Simulation summary

formula; space group; case; lab value; functional; remark; result
CrSbS4; No. 12; at 300 K; -; r2SCAN+rVV10; -; "third- to second-order force ratio F_3/F_2 in percent at classical thermal displacements 16; four-phonon share of heat-carrying phonon scattering in per cent 5; tunnelling contribution as a percentage of thermal conductivity 0.00"
NaNb0.5Sb0.5O3/NaTa0.5Sb0.5O3 on NaTa0.5Sb0.5O3(001); -; -; -; a dielectric-dependent hybrid + SOC; this method failed a lab check: barrier for electrons; CBO (second layer − the first layer) 0.473 eV
bismuth pyrotitanate; No. 12; Pb incorporated on the Bi sublattice, in the growth that favours it most; -; r2SCAN with HSE06 band edges; -; "defect formation energy ΔH_D,q (q = +1, E_F = E_V) -0.10 eV; defect formation energy ΔH_D,q (q = -1, E_F = E_V) 1.98 eV"
CdZnSe2; I-42d; Ni on Zn's site; -; r2SCAN+rVV10 with HSE06 band edges; -; "number of unpaired electrons (q = +1) 3; number of unpaired electrons (q = 0) 2; number of unpaired electrons (q = -1) 1"
Rh4CoGa5; P4/mmm; -; -; HSE06; -; theoretical E_gap 0.0 eV
Rb2Ti6O13; C2/m; at 300 K; -; r²SCAN; -; "κ_L,a 2.9 W/m·K; lattice thermal conductivity along [010] 5.7 W/m·K; κ_lat (c axis) 3.7 W/m·K"
indium(I) sulfide; No. 157; -; -; r2SCAN + SOC; The undoped crystal's own electrons and holes change the coefficient by 10 μV/K or more up to 10²⁰ per cm³ at 300 K, up to 10²⁰ at 600 K and up to 10²¹ at 900 K, and the second set's often at heavier doping and lower temperature too. Those values hang on the overlap, and on giving electrons and holes the same relaxation time. r2SCAN can close a real gap. HSE06 gives these bands no gap; "thermoelectric power of the undoped crystal at 300 K with density-of-states scattering 27 μV K⁻¹; thermoelectric power of the undoped crystal at 600 K with density-of-states scattering 29 μV K⁻¹; thermoelectric power of the undoped crystal at 900 K with density-of-states scattering 29 μV K⁻¹"
YSbO4; No. 141; -; -; r²SCAN; -; m_e* 0.43 m_e
Cd3Hg2S4Te; Imm2; -1.5% biaxial strain in the (100) plane; -; PET-MAD-S 1.6 (machine-learned potential); -; lowest optical phonon frequency at Γ (imaginary shown as negative) 19.78 cm^-1
tin tetrachloride; No. 14; -; -; r2SCAN+rVV10; -; "C44 5.6 GPa; C55 6.5 GPa; C66 5.3 GPa; C15 1.1 GPa; C25 -0.6 GPa; C35 1.0 GPa"
Y6PtTe5; No. 12; -; -; r2SCAN+rVV10; -; "C44 44.2 GPa; C55 44.3 GPa; C66 35.4 GPa; C15 -12.0 GPa; C25 12.2 GPa; C35 -0.3 GPa"
rocksalt cesium hydride; No. 225; -; volume = 32.40 Å³/atom (diffraction); LDA; -; volume per atom 28 Å³/atom
LiLaC2N4; No. 11; Cd incorporated on the Li sublattice, 1 in 4; -; r²SCAN; -; "unit-cell edge length a 5.522 Å; unit-cell edge length b 3.819 Å; lattice parameter c 10.23 Å; ⟨d_NN⟩ (dopant site, 4-fold coordination) 2.338 Å; change in average atomic volume 3.418 %"
Sr3Ca3SnS8; R-3m; holes; -; r2SCAN + SOC; -; "peak τ-scaled power factor σS²/τ at 300 K 12 ×10¹⁰ W/(m K² s); peak τ-scaled power factor σS²/τ at 600 K 31 ×10¹⁰ W/(m K² s); peak τ-scaled power factor σS²/τ at 900 K 40 ×10¹⁰ W/(m K² s)"
Fe2Rh3Si; No. 164; double counting: fixed, bands: r2scan, kelvin: 600; -; r2SCAN+DMFT at 600 K with a fixed double counting; -; "DMFT magnetic-ion character of the band-edge states (lesser of the two edge values, 0 if there is no gap or a broad band defines it) 0.00 %; DMFT lasting moment m averaged over the Fe sites 2.79 μB"
CuCl(110) on rhombohedral LaAlO3(11-20); -; -; -; r2SCAN+rVV10; -; "ideal work of separation (W_sep) 1.07 J/m2; shortest interatomic distance across the interface 1.85 Å; interfacial dipole 0.512 eV"